Measured properties

composition & method & unit cell volume \\
\hline
CsInI4 (P21/c, 24 atoms per cell, diffraction) & experiment & 1138 Å³, or 47.41 Å³ per atom \\
Ba2CuBrO2 (R-3m, hexagonal axes, Z = 3, diffraction) & experiment & 466.9 Å³, or 25.94 Å³ per atom \\
OsTe2 (C2 (pyrite type), Pa-3, 12 atoms per cell) & experiment & 258.5 Å³, or 21.54 Å³ per atom \\
AlFe (Pm-3m, Z = 1, diffraction) & experiment & 24.64 Å³, or 12.32 Å³ per atom \\
Cs3Sb2Br9 (P-3m1, 14 atoms per cell) & experiment & 529.1 Å³, or 37.80 Å³ per atom \\
DyGa3 (Pm-3m, 4 atoms per cell, diffraction) & experiment & 77.91 Å³, or 19.48 Å³ per atom \\
LaC2 (tetragonal, I4/mmm, Z = 2, 1173 K, neutron diffraction) & experiment & 105.3 Å³, or 17.55 Å³ per atom \\
Cs (bcc, Im-3m, 2 atoms per cell) & experiment & 221.4 Å³, or 110.72 Å³ per atom \\
PbWO4 (stolzite, I41/a, Z = 4) & experiment & 359.2 Å³, or 14.97 Å³ per atom \\
MnFe2Si (Fm-3m, Z = 4, polycrystal, 295 K, X-ray diffraction) & experiment & 182.3 Å³, or 11.39 Å³ per atom \\
MgNi2 (C36, P63/mmc, Z = 8) & experiment & 320.7 Å³, or 13.36 Å³ per atom \\